## cesium antimony bromide (No. 164)
AM05 results
cell volume per atom: 40 Å3/atom
measured: volume = 37.80 Å³/atom (diffraction)

## Sc4MoN4 (I4/mmm)
r²SCAN results
cell volume per atom: 12 Å3/atom

## ytterbium arsenide (No. 225)
PBE results
cell volume per atom: 25 Å3/atom
measured: volume = 23.12 Å³/atom (diffraction)

## SrAgO<sub>2</sub> (No. 123), +0.8% uniaxial strain along [001]
LDA results
cell volume per atom: 14 Å3/atom

## Mn<sub>3</sub>Pt<sub>2</sub> (No. 123)
PBEsol results
remark: not the ground state; doubtful
cell volume per atom: 14 Å3/atom

## LaFeGe<sub>3</sub> (No. 107)
r2SCAN+rVV10 results
cell volume per atom: 19 Å3/atom
measured: volume = 19.01 Å³/atom (295 K, diffraction)

## Gd<sub>2</sub>ReC<sub>2</sub> (No. 62)
r2SCAN+rVV10 results
cell volume per atom: 17 Å3/atom

## Na<sub>4</sub>ZnP<sub>2</sub> (No. 166)
r²SCAN results
cell volume per atom: 25 Å3/atom

## nickel trialuminide (No. 63)
r²SCAN results
cell volume per atom: 14 Å3/atom

## WRuRhPt (No. 47)
r²SCAN results
cell volume per atom: 14 Å3/atom

## La<sub>8</sub>Mg<sub>2</sub>Ag (No. 12)
r²SCAN results
cell volume per atom: 34 Å3/atom

## ordered TlO<sub>3</sub>Br<sub>0.5</sub>Cl<sub>0.5</sub> (No. 160)
MACE-MPA-0 (machine-learned potential) results
cell volume per atom: 20 Å3/atom

## molybdenum disulfide (No. 187)
r2SCAN+rVV10 results
cell volume per atom: 20 Å3/atom
measured: MoS2 (R3m): volume = 17.68 Å³/atom (diffraction)

## Si<sub>2</sub>CO<sub>2</sub> (No. 143)
r2SCAN+rVV10 results
cell volume per atom: 14 Å3/atom

## Ti<sub>5</sub>IrO<sub>12</sub> (No. 109)
r2SCAN+U results
cell volume per atom: 11 Å3/atom

## LaNi<sub>2</sub>Sn (No. 166)
optB88-vdW results
cell volume per atom: 20 Å3/atom

## Fr<sub>2</sub>VOF<sub>4</sub>·H<sub>2</sub>O (No. 15)
r2SCAN+U results
cell volume per atom: 17 Å3/atom

## Y<sub>2</sub>Cu<sub>5</sub>Zn<sub>12</sub> (No. 166)
r²SCAN results
cell volume per atom: 15 Å3/atom

## hcp Pt (P63/mmc)
HSE06 results
cell volume per atom: 15 Å3/atom
measured: Pt (Fm-3m): volume = 15.08 Å³/atom (diffraction)

## K<sub>3</sub>CrS<sub>3</sub> (No. 12)
r2SCAN+rVV10 results
cell volume per atom: 28 Å3/atom

## LaZrSbO6 (P312)
PBEsol results
cell volume per atom: 14 Å3/atom

## Sr<sub>24</sub>MoSi<sub>7</sub>O<sub>7</sub>N (No. 1)
r2SCAN+rVV10 results
cell volume per atom: 26 Å3/atom

## Gd2NiPtO6 (P21/c)
r²SCAN results
cell volume per atom: 12 Å3/atom

## Na2SbAsSe4 (P1)
r2SCAN+rVV10 results
cell volume per atom: 27 Å3/atom